Computed values

At the r2SCAN with spin–orbit coupling level, Au1 Cr1 S2 (R-3m, #166) shows an orbital magnetic moment of chromium with spins along the a axis of -0.022 μ_B.
At the r2SCAN+DMFT at 600 K with a fixed double counting level, Ti$_2$Fe$_2$Co$_2$SnGe (P4mm, No. 99) (double counting: fixed, bands: r2scan, kelvin: 600) shows a spectral weight on magnetic ions normalised to the total at the poorer edge of the DMFT energy gap, assigned 0 if there is no gap or a broad band sets it of 0.00 %.
At the revPBE level, the barium yttrium gallium telluride Ba$_2$YGaTe$_5$ (Cmc2$_1$, No. 36) shows a heat of formation of -1.33 eV atom⁻¹.
According to PBEsol, rock salt cadmium telluride (Fm-3m, No. 225) (uniaxially strained by -0.8% along [001]) has an average volume per atom of 26.7 Å3/atom. Experiment gives unstrained CdTe (F-43m) a volume of 34.01 Å³/atom (diffraction).